Simulation summary

Q: What does HSE06 give for LiMn11Ge11O33(CO3) [P1] (remark: the magnetic order is undecided)?
A: The largest atom-resolved magnetic moment is 4.22 μ_B, the magnetisation μ0M is 0.22 T and the min(E_non-FM) − EFM is -8 meV per magnetic atom.

Task: estimate the r²SCAN0 result for LaRu4P12 [No. 204].
Answer: C33 341 GPa, C44 125 GPa and C66 125 GPa

Q: What does r2SCAN give for Ba2Mg(BO3)2 [No. 166] (T = 600 K)?
A: The percentage ratio of third-order to harmonic forces under classical thermal sampling is 20, the percent of heat-carrying phonon scattering due to four-phonon processes is 33 and the coherence contribution to lattice thermal conductivity in percent is 30.

Q: What does BEEF-vdW give for antifluorite Na2S [Fm-3m]?
A: The bulk modulus B is 30 GPa.
In the lab, Na2S (Fm-3m) shows a bulk modulus of 49.4 GPa (antifluorite, isothermal, literature value used as model input).

Task: estimate the r2SCAN result for Ti2W3Si4 [P21/c].
Answer: worst-axis resistivity scaling figure of merit ρ0 × λ 16.5 ×10⁻¹⁶ Ω m²

Q: What does r2SCAN give for In8N3As4Sb [No. 156]?
A: The cell volume per atom is 24.0 A^3/atom.

Q: What does PBEsol give for TiSi4C5 [No. 160]?
A: The C13 is 79.81 GPa, the C33 is 472.1 GPa, the C44 is 31.47 GPa and the ν (Hill average) is 0.316.

Task: estimate the r²SCAN+rVV10 shifted to the HSE06 gap result for AuSCl5 [No. 14].
Answer: long-wavelength index of refraction 2.14, high-frequency relative permittivity 4.58, real part of the complex refractive index at 589 nm 2.30, long-wavelength birefringence 0.318, optical birefringence at 589 nm 0.460 and V-number 7.5

Task: estimate the PBEsol result for SrRhF6 [No. 148].
Answer: lowest optical phonon frequency at Γ (imaginary shown as negative) 73.91 1/cm

Task: estimate the r2SCAN result for Ti3GaN [No. 63].
Answer: ρ(300 K) for 8 nm × 8 nm wire (r2SCAN, SOC-corrected where applicable) 20.6 micro-ohm cm, Drude momentum relaxation time of electrons at room temperature in r2SCAN, with any spin-orbit coupling correction included 11.7 fs, electrical resistivity due to phonon scattering at 77 K in the Ziman approximation, using r2SCAN with any correction for spin-orbit interaction 2.73 micro-ohm cm, plasma frequency (r2SCAN, with any SOC correction) 3.73 eV, temperature coefficient of the phonon-limited resistivity at room temperature 0.410 % per K and ρ_max/ρ_min over directions (r2SCAN, SOC-corrected where applicable) 6.72

Task: estimate the r²SCAN+SOC result for conduction-band electrons in zinc diazide [No. 5].
Answer: Seebeck coefficient (1e+18 cm⁻³ doping, 900 K) -727 uV/K, Seebeck coefficient (1e+19 cm⁻³ doping, 900 K) -529 uV/K, Seebeck coefficient (1e+20 cm⁻³ doping, 900 K) -330 uV/K and Seebeck coefficient (1e+21 cm⁻³ doping, 900 K) -136 uV/K

Task: estimate the r²SCAN+rVV10 result for hexagonal SrPd5 (11-21)/hexagonal aluminum nitride (10-10) (remark: this method failed a lab check: work of separation).
Answer: work per unit area to separate the interface into two free surfaces 2.36 J m⁻²

Task: estimate the r2SCAN result for LiTi2N3 [No. 71].
Answer: cell volume per atom 9.3 A^3/atom

Q: What does r2SCAN give for the Se(Sb) defect (next to 1 In and 5 Sn) in InSn2Sb3 [No. 139] (site fraction 1/15) (remark: doubtful)?
A: The density of states N(E) averaged over approximately EF ± 0.4 eV is 0.434 states/eV per atom.

Q: What does r2SCAN give for BiAlTeCl4 [No. 82]?
A: The total magnetic moment per atom is 0.00 μB/atom.

Task: estimate the r2SCAN result for Sr2VO3(PO4) [No. 8].
Answer: Kurtz–Perry effective second-harmonic generation coefficient dKP 4.26 pm/V, largest nonlinear optical coefficient d with fundamental and second harmonic polarised in the same direction 10.1 pm/V and Miller coefficient 0.585 pm/V

Task: estimate the r2SCAN result for Fe3Pd8 [C2/m].
Answer: slope of ln(magnetic moment) vs. ln(volume) 0.15 and modulus of hydrostatic compression 183 GPa

Task: estimate the r2SCAN result for YPt7P2 [No. 139].
Answer: worst-axis resistivity scaling figure of merit ρ0 × λ 20.8 ×10⁻¹⁶ Ω m²

Task: estimate the r2SCAN result for CrVO4-type indium orthovanadate.
Answer: r2SCAN high-frequency relative permittivity 3.86

Task: estimate the r2SCAN result for IrCu3Zn [No. 11].
Answer: unscreened Drude plasma energy 4.53 eV, smallest eigenvalue of the unscreened plasma frequency tensor 4.32 eV, first (lowest) plasmon energy 13.66 eV, Q_LSP (−ε′/ε″) at 633 nm 0.22, fraction of incident sunlight absorbed by an opaque specimen 36 % and visible light transmittance of a 10 nm film 22 %

Q: What does r²SCAN+rVV10 give for 6H SiC(0001)B on Pnma BaI2(001)?
A: The minimum atom–atom distance between film and substrate is 2.19 Å.

Task: estimate the HSE06 result for the Cl(O) defect in tetragonal strontium hafnium oxide (on the 4a site, fractional coordinates 0, 0, 0.25) (remark: The perfect crystal gains by a distortion that a defect or a carrier set off in another calculation, so it is probably unstable at 0 K, and these numbers are for the undistorted form).
Answer: (0/+1) donor level above the valence band 5.72 eV and donor ionization energy (0/+1) 0.00 eV

Task: estimate the r2SCAN result for Ca3IrO5 [No. 62] (remark: the magnetic order is undecided).
Answer: largest atom-resolved magnetic moment 0.47 μ_B, magnetisation μ0M 0.10 T, spin polarization ratio at the Fermi energy (absolute value) 100 % and min(E_non-FM) − EFM 1 meV per magnetic atom

Q: What does r2SCAN give for NbZnGa [No. 38]?
A: The imaginary part of the interband dielectric function at 0.5 eV is 52, the imaginary part of the interband dielectric function at 0.75 eV is 42, the imaginary part of the interband dielectric function at 1 eV is 39, the imaginary part of the interband dielectric function at 1.25 eV is 30, the imaginary part of the interband dielectric function at 1.5 eV is 26 and the imaginary part of the interband dielectric function at 2 eV is 24.

Q: What does r²SCAN+rVV10 with HSE06 band edges give for the H(i) defect in KAgHfTe2Se [No. 11] (defect formation energy minimized over growth conditions)?
A: The formation energy with the Fermi level at midgap is 1.63 eV.

Task: estimate the HSE06+SOC result for zinc monoarsenide [No. 61].
Answer: intrinsic S at T = 600 K (DOS scattering model) 64 uV/K and intrinsic S at T = 900 K (DOS scattering model) 65 uV/K

Q: What does r2SCAN give for CoAu3Zn4 [No. 123]?
A: The shortest Co–Zn bond length is 2.53 Å and the shortest Au–Zn bond length is 2.72 Å.

Task: estimate the r2SCAN result for La3Ir8In [No. 160].
Answer: average Bader charge of La 1.50 e, average Bader charge of Ir -0.66 e and average Bader charge of In 0.74 e

Q: What does HSE06+D3 give for CaMn2O4 [Pbcm]?
A: The a-axis lattice constant is 3.129 Å, the unit-cell edge length b is 9.886 Å and the length of lattice vector c is 9.606 Å.
In experiments on CaMn2O4 (Pbcm), a = 3.155, b = 9.988, c = 9.677 Å (293 K, diffraction, on the paper's own axes).

Task: estimate the r²SCAN+rVV10 result for Bi5Al3Cl12 [No. 167].
Answer: C11 32.8 GPa, C12 15.1 GPa, C13 13.8 GPa, C33 30.2 GPa, C44 2.8 GPa and C14 0.9 GPa

Task: estimate the r²SCAN+U result for Tl2InPuBr6 [P21/c].
Answer: electric field gradient Vzz at Tl 5.02 ×10²¹ V/m², EFG asymmetry parameter η at the Tl site 0.40, electric field gradient Vzz at In 1.78 ×10²¹ V/m², EFG asymmetry parameter η at the In site 0.62, In quadrupolar coupling magnitude 33.3 MHz and maximum indium nuclear quadrupole resonance (NQR) frequency 5.37 MHz

Q: What does PET-OMat-S (machine-learned potential) give for a neutral Rh-on-Ni antisite in YRh4NiGa2 [P4/mmm] (32-atom cell, from the pure elements)?
A: The defect formation energy is 0.56 eV.